The first electron affinity is 3.61 eV for chlorine and 1.46 eV for oxygen.